Simulation summary

Compound & Space group & Case & expt. & Method & Remark & Result \\
\hline
Y8CN3S4 & R-3m & - & - & r2SCAN meta-GGA & - & S 3p electron count per atom (filled states) 4.7; normalized first moment of the occupied S 3p projected density of states about EF -4.96 eV \\
amorphous SiO2 & - & C dopant on an O site, avg. over sites & - & HSE06 hybrid DFT & this method failed its lab check; a learned potential made the glass; HSE06 spreads holes too much in silica & (−1/−2) charge transition level above the VBM 6.65 eV; (−1/−2) charge transition level below the CBM 0.84 eV \\
KEu(NH2)3 & P21/c & - & - & r2SCAN meta-GGA & - & K 3p electron count per atom (filled states) 5.9; normalized first moment of the occupied K 3p projected density of states about EF -16.37 eV; Eu 5d electron count per atom (filled states) 0.9; normalized first moment of the occupied Eu 5d projected density of states about EF -5.17 eV; Eu 4f electron count per atom (filled states) 6.9; normalized first moment of the occupied Eu 4f projected density of states about EF -0.29 eV \\
monoclinic AlNbO4 & - & vacancy on the Al sublattice & - & HSE06 hybrid DFT & further charges may be stable & (+2/+1) charge transition level above the VBM 1.09 eV; (+2/+1) charge transition level below the CBM 4.03 eV; (+1/−1) charge transition level above the VBM 1.91 eV; (+1/−1) charge transition level below the CBM 3.20 eV; (−1/−3) charge transition level above the VBM 2.18 eV; (−1/−3) charge transition level below the CBM 2.94 eV \\
cubic GaAs (110)/tetragonal InGaAs2 (100) [zincblende (110)] heterojunction & - & - & - & r2SCAN+rVV10 with HSE06 band edges & not checked against measurements & ΔEv (GaAs relative to InGaAs2) -0.13 eV; ΔEc (GaAs relative to InGaAs2) 0.62 eV \\
Li4Pt & I4/m & - & - & r2SCAN meta-GGA & - & ε″ (interband, 0.5 eV) 12; ε″ (interband, 0.75 eV) 25; ε″ (interband, 1 eV) 50; ε″ (interband, 1.25 eV) 34; ε″ (interband, 1.5 eV) 21; ε″ (interband, 2 eV) 7.2 \\
CsMnRuCl6 & P312 & - & - & r2SCAN+U+rVV10 shifted to the HSE06 gap & - & long-wavelength limit of the optical refractive index n∞ 1.79; electronic contribution to the dielectric constant 3.21; index of refraction at 589 nm 2.01; birefringence Δn at long wavelengths 0.050; birefringence at 589 nm 0.426; photon energy at which the direct absorption coefficient reaches 1 μm⁻¹ 2.04 eV \\
BaMgIn11 & C2/m & - & - & r2SCAN meta-GGA & - & N(EF) 0.41 per eV per atom \\
(101)-oriented ThNi2B2C surface & I4/mmm & terminated by half a layer of Th over Ni & - & r2SCAN meta-GGA & - & surface energy 1.97 J/m² \\
VMn2Co5 & I4/mmm & - & - & r2SCAN meta-GGA & - & μ_0M_s 1.87 T; spin polarization ratio at the Fermi level 24 % \\
Sr2SiSe4 & Ama2 & - & - & r2SCAN+rVV10 & - & mh* (∥ a) 1.1 m0; mh* along b 1.3 m0; mh* (∥ c) 2.3 m0 \\
CsRbH2Br2Cl2 & C2 & - & - & r2SCAN meta-GGA & - & bulk modulus B0 12 GPa \\
SiS2 & P42/nmc & - & - & r2SCAN meta-GGA & - & optical dielectric constant calculated with r2SCAN 4.87 \\
K2CaPaSe4 & P2/m & - & - & HSE06 hybrid DFT & - & calculated direct band gap 2.22 eV \\
Ba2AuGa7 & P-4m2 & - & - & r2SCAN meta-GGA & - & intraband plasma frequency 4.40 eV; vF,rms 6.87 ×10⁵ m/s; product of electrical resistivity ρ and carrier mean free path λ 18.5 ×10⁻¹⁶ Ω m²; lowest plasma frequency ωp 2.83 eV; maximum Drude plasma frequency 5.01 eV; figure of merit ρλ along the optimal transport axis 14.4 ×10⁻¹⁶ Ω m² \\
Zr2TiIr9 & P4/mmm & - & - & r2SCAN meta-GGA & - & ε″ (interband, 3 eV) 25; ε″ (interband, 5 eV) 12 \\
TiNiCu & I4mm & - & - & r2SCAN meta-GGA & - & G-modulus 67.0 GPa; Young's modulus (Y) 178 GPa; negative ratio of transverse to axial strain 0.33; D_calc 7.46 g/cc; K 175 GPa; elastic anisotropy (universal index) 2.5 \\
KIn2TiCl6 & P-1 & - & - & r2SCAN+U+rVV10 shifted to the HSE06 gap & - & long-wavelength limit of the optical refractive index n∞ 1.93; electronic contribution to the dielectric constant 3.72; index of refraction at 589 nm 2.00; birefringence Δn at long wavelengths 0.053; birefringence at 589 nm 0.065; photon energy at which the direct absorption coefficient reaches 1 μm⁻¹ 2.63 eV \\
PaU2PuAs4 & P2/m & - & - & r2SCAN meta-GGA & - & enthalpy of formation -1.26 eV/atom \\
WTi2SiC4 & P3m1 & - & - & WC & - & density of states N(E) averaged over approximately EF ± 0.2 eV 0.331 states/eV per atom \\
Ba5P9 & Fdd2 & - & volume = 27.18 Å³/atom (diffraction) & r2SCAN+rVV10 & - & average volume per atom 27.2 Å³ per atom \\
Ni3AlGe2 & P4/mmm & at a pressure of 2.5 GPa & - & DFT (PBEsol) & - & R at 589 nm 47.03 %; index of refraction at 589 nm 2.470; imaginary refractive index (589 nm) 2.571; index of refraction at 193 nm 1.641; imaginary refractive index (193 nm) 2.781 \\
CaBO2(OH) & P21 & - & - & r2SCAN meta-GGA & - & absolute value of the nuclear quadrupole coupling constant of hydrogen 0.252 MHz; highest zero-field quadrupole resonance frequency of the H nuclei 0.196 MHz; boron electric field gradient (Vzz) 2.64 ×10²¹ V/m²; (Vxx − Vyy)/Vzz at the B site 0.44; absolute value of the nuclear quadrupole coupling constant of boron 2.59 MHz; highest zero-field quadrupole resonance frequency of the B nuclei 1.34 MHz \\
Mg5Rh2ZnIn2 & P4/mbm & - & - & r2SCAN meta-GGA & - & ħω_p (intraband, unscreened) 4.80 eV; lowest principal unscreened plasma frequency 3.52 eV; energy of the lowest plasmon mode 12.24 eV; plasmonic FOM (−Re ε/Im ε) at 633 nm 0.62; solar absorptance at zero transmittance 29 %; daylight transmittance of a 10 nm film 25 % \\
Ba3MgSb2O9 & P63/mmc & Ba vacancy, site 4f at 1/3 2/3 0.09, in the growth that favours it most & - & r2SCAN with HSE06 band edges & - & ΔEf(q = +2) with the Fermi energy at the VBM 4.48 eV; ΔEf(q = -1) with the Fermi energy at the VBM 5.09 eV; ΔEf(q = -2) with the Fermi energy at the VBM 6.23 eV \\
Bi2MgPdO6 & P21/c & - & - & r2SCAN meta-GGA & - & electronic contribution to the dielectric constant 7.57; ionic permittivity 24.9; index of refraction (n) 2.75; birefringence Δn 0.352; sub-bandgap reflectance 0.218; αe 20.3 Å³ per formula unit \\
Nd2HgO4 & C2/m & electrons & - & HSE06 hybrid DFT & - & Seebeck coefficient at 600 K and a carrier concentration of 1e+18 cm⁻³ -617 μV K⁻¹; Seebeck coefficient at 600 K and a carrier concentration of 1e+19 cm⁻³ -419 μV K⁻¹; Seebeck coefficient at 600 K and a carrier concentration of 1e+20 cm⁻³ -226 μV K⁻¹; Seebeck coefficient at 600 K and a carrier concentration of 1e+21 cm⁻³ -59 μV K⁻¹ \\
GaAs/Ge1−xSnx (x = 0.125) heterostructure on a (110) GaAs substrate & - & - & - & HSE06+SOC & this method failed a lab check: barrier for electrons & ΔEc (Ge0.875Sn0.125 relative to GaAs) -0.186 eV \\
ZrPt2Se6 & C2/m & (001)-plane biaxial strain: -2.4% & - & rev-vdW-DF2 & - & calculated energy band gap 0.30 eV \\
Sc5RhGa4 & P4/mmm & - & - & r2SCAN meta-GGA & metallic, and in good metals electrons carry most of the heat & B/G 2.50; compressional wave velocity 5.08 km/s; transverse elastic wave velocity vt 2.59 km/s; average sound velocity 2.91 km/s; T_Debye 329 K; minimum lattice thermal conductivity 0.82 W/m·K \\
Ga2TeSe4 & I4/m & vacancy on the Ga sublattice & - & r2SCAN+rVV10 with HSE06 band edges & further charges may be stable & (−2/−3) charge transition level above the VBM 0.75 eV; (−2/−3) charge transition level below the CBM 1.45 eV \\
HfZr2Ni4Ge4 & Immm & - & - & r2SCAN meta-GGA & - & mean Bader basin volume V_Bader of Hf 14.5 Å^3; mean Bader basin volume V_Bader of Zr 13.5 Å^3; mean Bader basin volume V_Bader of Ni 12.9 Å^3; mean Bader basin volume V_Bader of Ge 17.6 Å^3 \\